DFT results

r²SCAN gives Y5Co2B6 (R-3m) a cell volume per atom of 15.1 A^3/atom.
PET-OMAD-S (machine-learned potential) gives BaSr2Cu (P4mm) a cell volume per atom of 39.3 A^3/atom.
MACE-MPA-0 (machine-learned potential) gives CrMoB3 (Amm2) ((1+1) SL) a cell volume per atom of 8.7 A^3/atom.
r²SCAN+rVV10 predicts that Hg2Sn3S8 (C2/m) has a cell volume per atom of 23.1 A^3/atom.
r²SCAN+U+rVV10 gives KCu4Cl7 (Pmn21) a cell volume per atom of 22.5 A^3/atom.
r²SCAN+rVV10 predicts that MgSc2TaS6 (Pm) has a cell volume per atom of 19.9 A^3/atom.
r²SCAN+rVV10 predicts that Ba2GeSb4S10 (P42/mbc) has a cell volume per atom of 25.9 A^3/atom. When it is measured, the volume is 25.66 Å³/atom (293 K, diffraction).
r²SCAN predicts that BaRhO6I (P312) (under 5 GPa pressure) (remark: doubtful: two programs disagree under PBEsol) has a cell volume per atom of 14.6 A^3/atom.
r²SCAN predicts that Ni3IrZn (P21/c) has a cell volume per atom of 11.8 A^3/atom.
r²SCAN+rVV10 gives Sr2LaInSe4 (P2/m) a cell volume per atom of 30.4 A^3/atom.
r²SCAN+rVV10 gives C15H18N2O3 (P21) a cell volume per atom of 8.9 A^3/atom.
r²SCAN+U predicts that CaNiH3BP2O10 (C2/c) has a cell volume per atom of 9.8 A^3/atom. Experimentally, it has a volume of 9.76 Å³/atom (295 K, diffraction).
PBEsol gives Be (P63/mmc) a cell volume per atom of 7.9 A^3/atom. When it is measured, the volume is 8.11 Å³/atom (diffraction).
r²SCAN+rVV10 predicts that C3BiH9 (P-1) has a cell volume per atom of 10.4 A^3/atom. Experiment gives it a volume of 11.32 Å³/atom (150 K, diffraction).
r²SCAN predicts that Sc12Ni6Si (Im-3) has a cell volume per atom of 18.7 A^3/atom.
r²SCAN+rVV10 gives Sm4NBr2Cl3 (C2/m) a cell volume per atom of 24.6 A^3/atom.
r²SCAN+rVV10 predicts that BaSnCl6 (Cc) has a cell volume per atom of 29.7 A^3/atom.
MACE-MPA-0+D3(BJ) (machine-learned potential) predicts that CO2 (R-3c) has a cell volume per atom of 16.2 A^3/atom. When CO2 (Pa-3) is measured, the volume is 14.82 Å³/atom (150 K, diffraction).
PBEsol gives TiZnCu (P6/mmm) a cell volume per atom of 13.6 A^3/atom.
r²SCAN predicts that Sm2Co15Ga2 (R-3m) has a cell volume per atom of 13.1 A^3/atom.
MACE-MPA-0 (machine-learned potential) predicts that Ru3Co2Ni (P3m1) has a cell volume per atom of 12.7 A^3/atom.
rVV10 predicts that GeSb2Se4 (R-3m) (under 1.5 GPa pressure) has a cell volume per atom of 26.1 A^3/atom.
r²SCAN predicts that TiV2Mo6 (C2/m) has a cell volume per atom of 15.1 A^3/atom.
r²SCAN predicts that Ti5N4 (R-3m) has a cell volume per atom of 10.5 A^3/atom.